DFT results

crystal; space group; method; remark; result; experiment
GdO(NO3); Aem2; HSE06 with independent particles, at long wavelengths; -; "HSE06 independent-particle birefringence in the long-wavelength limit 0.094; static refractive index (HSE06, independent-particle approximation) 1.70"; -
YAu3Al; No. 11; r2SCAN meta-GGA; -; "width of the hyperbolic region 0.00 eV; average imaginary part of the interband relative permittivity (800–2500 nm) 45"; -
Dy2VO5; No. 14; r²SCAN+U; 4f levels left out; "hull distance 41 meV per atom; density 7.05 g/cm³; total moment (4f moments not included) 0.00 μB per formula unit"; -
a-CH (atomic ratio C:H = 67:33, mass density 2.654 g cm⁻³); -; r²SCAN+rVV10; "a learned potential made the glass; the glass is under strong stress"; pressure 22.7 GPa; -
CsCl-type RuSi; -; DFT-LDA; -; calculated energy gap 0.00 eV; RuSi (P213): band gap = 0.26 eV (electrical transport)
K2CaI4; No. 12; r2SCAN meta-GGA; -; "direction-averaged optical dielectric constant 3.117; zero-frequency electronic refractive index (directional average) 1.766"; -
Ca7RuN6; No. 60; r2SCAN meta-GGA; -; "average partial charge on calcium by Bader partitioning 1.38 e; average partial charge on ruthenium by Bader partitioning 1.02 e; average partial charge on nitrogen by Bader partitioning -1.78 e"; -
CdHfF6; No. 148; DFT (PBEsol); -; mean atomic volume 18.6 Å^3/atom; -